DFT results

* Zn2MnSbO6 in P1, at 300 K: r2SCAN+U frequency at 50% cumulative lattice thermal conductivity for 100 nm grains 79 1/cm, frequency at 90% cumulative lattice thermal conductivity for 100 nm grains 239 1/cm
* potassium dodecafluoro-closo-dodecaborate in No. 15: r2SCAN elastic tensor component C44 5.7 GPa, elastic tensor component C55 8.8 GPa, elastic tensor component C66 8.8 GPa, elastic tensor component C15 -3.4 GPa, elastic tensor component C25 -2.1 GPa, elastic tensor component C35 -5.1 GPa
* titanite-type CaSi2O5: vdW-DF3-opt2 bulk modulus B 170 GPa [lab value: bulk modulus 178.2 GPa (single crystal, single-crystal X-ray diffraction to 5.9 GPa)]
* ε-cobalt in No. 213, -1.5% biaxial strain in the (110) plane: PBEsol D(E) averaged from about 0.4 eV below to about 0.4 eV above EF 1.044 states/eV per atom, spin polarization around the Fermi energy -62.38 %, maximum local spin moment 1.705 μB, E(ε) − E(0) 6.229 meV/atom, mean in-plane stress σ∥ (positive = tensile) -6.459 GPa [lab value: unstrained Co (P63/mmc): ordered moment 1.72 μB (for Co, 0 K, neutron diffraction)]
* Ca-Nb-Ir compound CaNbIr in No. 129: r2SCAN unsigned quadrupole coupling constant (QCC) of Nb 54.3 MHz, position of the highest-frequency peak in the niobium NQR spectrum 9.04 MHz
* Cs4 O4 Po1 in No. 2: r2SCAN+rVV10 electric field gradient Vzz at Po -43.1 ×10²¹ V/m², electric field gradient asymmetry η at the polonium nucleus 0.07
* potassium iron palladium bromide (KFe2PdBr8) in No. 8: r2SCAN+U+rVV10 ΔE_hull 96 meV/atom, calculated density 4.11 g/cc
* RbSn2VF8 in P-1: r2SCAN+U+rVV10 electron DOS mass mde 11 m_e, 300 K effective density of conduction-band states NC 9.1e+20 cm⁻³, energy offset of the next same-spin conduction band 1.50 eV, exchange splitting between the conduction band minima of the two spin channels 1.22 eV, effective mass of holes 6.0 m_e, density of states effective mass of holes 4.3 m_e
* F7 Ge1 Sc1 in No. 11, electrons: r2SCAN + spin-orbit coupling thermopower at 600 K for a doping level of 1e+18 cm⁻³ -698 μV/K, thermopower at 600 K for a doping level of 1e+19 cm⁻³ -500 μV/K, thermopower at 600 K for a doping level of 1e+20 cm⁻³ -302 μV/K, thermopower at 600 K for a doping level of 1e+21 cm⁻³ -112 μV/K
* platinum nickel germanide (Pt2NiGe) in No. 69: r2SCAN u_rms(Pt) along a at 298 K 0.083 Å, root-mean-square displacement of platinum atoms along b at 298 K 0.075 Å, Pt c-axis RMS displacement at 298 K 0.074 Å, u_rms(Ni) along a at 298 K 0.076 Å, root-mean-square displacement of nickel atoms along b at 298 K 0.088 Å, Ni c-axis RMS displacement at 298 K 0.091 Å
* Rh-In compound RhIn3 in No. 136, electrons: r2SCAN + spin-orbit coupling (remark: The undoped crystal's own electrons and holes change the coefficient by 10 μV/K or more up to 10²¹ per cm³ at 300 K, up to 10²¹ at 600 K and up to 10²¹ at 900 K, and the second set's often at heavier doping and lower temperature too. Those values, of which some even have their sign reversed, hang on the overlap, and on giving electrons and holes the same relaxation time. HSE06 gives these bands no gap) thermopower at 900 K for a doping level of 1e+18 cm⁻³ -16 μV/K, thermopower at 900 K for a doping level of 1e+19 cm⁻³ -16 μV/K, thermopower at 900 K for a doping level of 1e+20 cm⁻³ -16 μV/K, thermopower at 900 K for a doping level of 1e+21 cm⁻³ -20 μV/K
* Na3LiPt2O6 in C2/m: r2SCAN shifted to the HSE06 gap threshold energy for direct absorption of 1 per micrometer 3.81 eV, calculated onset energy in excess of the band gap Eg 0.27 eV, threshold energy for direct absorption of 10 per micrometer 4.02 eV, α_dir(589 nm) 0.00 per μm, ideal PCE at 0.5 μm absorber thickness (direct transitions only) 0.2 %
* Sc3Co2Ni in P4/mmm: r2SCAN magnetisation μ0M 0.11 T, DOS spin polarization at EF 42 %
* monoclinic bismuth titanate: r2SCAN number of electrons in occupied 2p states per O atom 4.9, mean energy of the filled oxygen 2p states measured from the valence band edge -2.56 eV
* silver mercury indium telluride (AgHg2InTe4) in No. 111, (001) face: r2SCAN surface energy 0.12 J m-2
* potassium cerium uranium sulfide (K2CeU2S6) in No. 12: HSE06 calculated VBM–CBM gap 0.59 eV
* gallium niobium telluride (GaNb2Te4) in No. 14: r2SCAN+rVV10 mean Bader charge on gallium atoms 0.03 e, mean Bader charge on niobium atoms 1.11 e, mean Bader charge on tellurium atoms -0.56 e
* yttrium copper germanide (Y3Cu4Ge4) in No. 71: r2SCAN formation energy from the elements -0.69 eV atom⁻¹
* Re/Ge(111) interface: r2SCAN with HSE06 band edges Ec − EF at the interface 0.61 eV, EF − Ev at the interface 0.05 eV
* MgCdZn2Te4 in I-42m: r2SCAN+rVV10 Mg root mean square displacement (1D RMSD) at 298 K 0.132 Å, Cd root mean square displacement (1D RMSD) at 298 K 0.140 Å, Zn root mean square displacement (1D RMSD) at 298 K 0.133 Å, Te root mean square displacement (1D RMSD) at 298 K 0.117 Å
* Sc-Mo-Mn compound Sc3MoMn8 in No. 1: r2SCAN (remark: metallic, and in good metals electrons carry most of the heat) bulk-to-shear modulus ratio 1.13, P-wave velocity VP 5.20 km/s, shear wave velocity 3.31 km/s, average elastic wave velocity vm 3.64 km/s, ΘD 430 K, minimum phonon thermal conductivity 1.0 W/(m K)
* Cr-Ni-Rh compound CrNiRh6 in No. 123: r2SCAN nearest-neighbour Cr–Rh distance 2.66 Å, nearest-neighbour Ni–Rh distance 2.66 Å, distance between nearest rhodium atoms 2.66 Å
* LaInO3 in P63cm, at 300 K: r2SCAN upper cut-off frequency enclosing 50% of the integrated spectral thermal conductivity κ(ω) 46 1/cm, upper cut-off frequency enclosing 90% of the integrated spectral thermal conductivity κ(ω) 111 1/cm
* gadolinium iridium oxide (Gd6IrO12) in No. 148: r2SCAN number of electrons in occupied 2p states per O atom 4.9, mean energy of the filled oxygen 2p states measured from the valence band edge -2.10 eV